First-principles data

1. NiPtCuAl3 (Pmm2, orthorhombic), at 5 GPa: SG4 volume per atom 15.2 Å³/atom
2. Cu11Mn13O32 (R3, rhombohedral): r²SCAN+U volume per atom 10.3 Å³/atom
3. C18H30CoN8O10 (P-1, triclinic): r²SCAN+rVV10 volume per atom 8.6 Å³/atom
4. NiAl3 (Pmmm, orthorhombic), +1.6% equibiaxial strain in (001): r²SCAN volume per atom 13.9 Å³/atom
5. MgIn2Se4 (P-42m, tetragonal): PET-MAD-S 1.6 (machine-learned potential) volume per atom 28.7 Å³/atom
6. A15 Nb3Sn (Pm-3n, cubic), under uniaxial strain of +1.6% in the [001] direction: r²SCAN+D3(BJ)-ATM volume per atom 18.5 Å³/atom [measured: unstrained Nb3Sn (Pm-3n): volume = 18.64 Å³/atom (diffraction)]
7. four-layer hexagonal BaRuO3: r²SCAN volume per atom 13.7 Å³/atom [measured: BaRuO3 (R-3m): volume = 13.78 Å³/atom (diffraction)]
8. CoMnFeCrN4 (I-4, tetragonal): r²SCAN volume per atom 10.6 Å³/atom
9. C2H7K2NO13V2 (P-1): r²SCAN+U+rVV10 volume per atom 10.9 Å³/atom [measured: volume = 11.30 Å³/atom (303 K, diffraction)]
10. Ta8VC4S8 (R-3m, rhombohedral): r²SCAN volume per atom 15.6 Å³/atom
11. Ta4CS5 (C2/m, monoclinic): r²SCAN volume per atom 17.2 Å³/atom
12. BaSrInSbO6 (F-43m, cubic): SevenNet-0 (machine-learned potential) volume per atom 14.4 Å³/atom
13. Nb4CuIn (I422, tetragonal): HSE06 volume per atom 17.7 Å³/atom
14. Y7Au2Te2 (Imm2, orthorhombic): r²SCAN volume per atom 28.2 Å³/atom
15. Sr3Cd2Sb2F4 (I4/mmm, tetragonal): r²SCAN+rVV10 volume per atom 21.3 Å³/atom
16. Mn3P (I-4, tetragonal), under uniaxial strain of -0.8% in the [001] direction: r²SCAN (remark: doubtful) volume per atom 12.9 Å³/atom [measured: unstrained Mn3P (I-4): volume = 12.13 Å³/atom (diffraction)]
17. NbMoS2Se2 (R3m, rhombohedral): rev-vdW-DF2 volume per atom 19.6 Å³/atom
18. Ba2Bi3 (Immm, orthorhombic): r²SCAN volume per atom 39.4 Å³/atom [measured: volume = 38.43 Å³/atom (293 K, diffraction)]
19. InSb2Se4Br (C2/m, monoclinic): B3LYP (remark: it relaxed far from the starting structure) volume per atom 36.0 Å³/atom [measured: volume = 27.35 Å³/atom (293 K, diffraction)]
20. NbW3Te6Se2 (Pmm2, orthorhombic): r²SCAN+rVV10 volume per atom 24.8 Å³/atom
21. ordered Hf0.75Ti0.25S2 (R-3m, rhombohedral): PBEsol volume per atom 21.3 Å³/atom
22. Zr2Ni3CuGa2 (P3m1, trigonal): PBEsol volume per atom 14.3 Å³/atom
23. TiSi3C4 (P3m1, trigonal), at 2.5 GPa: r²SCAN volume per atom 10.9 Å³/atom
24. Sr3ZnAs2O9 (P-3m1): r²SCAN volume per atom 11.5 Å³/atom
25. K2VBr6 (C2/m, monoclinic): r²SCAN+U+rVV10 volume per atom 29.5 Å³/atom
26. ScNi2Ge3 (I4/mmm, tetragonal): r²SCAN volume per atom 15.5 Å³/atom
27. Sr2GeSi (Amm2): r²SCAN volume per atom 28.2 Å³/atom
28. Ag2InGaSSe3 (P1, triclinic): HISS volume per atom 25.4 Å³/atom
29. rock salt VO, spin-restricted: r²SCAN volume per atom 9.0 Å³/atom [measured: VO (Fm-3m): volume = 8.74 Å³/atom (diffraction)]
30. CdTe (P42/mnm, tetragonal): MS-PBEl volume per atom 37.4 Å³/atom [measured: CdTe (F-43m): volume = 34.01 Å³/atom (diffraction)]
31. Sc6C2ON2 (C2/m, monoclinic): r²SCAN volume per atom 13.1 Å³/atom
32. Pb (I4/mmm, tetragonal): CHGNet 0.3.0 (machine-learned potential) (remark: doubtful) volume per atom 32.2 Å³/atom [measured: Pb (Fm-3m): volume = 30.32 Å³/atom (diffraction)]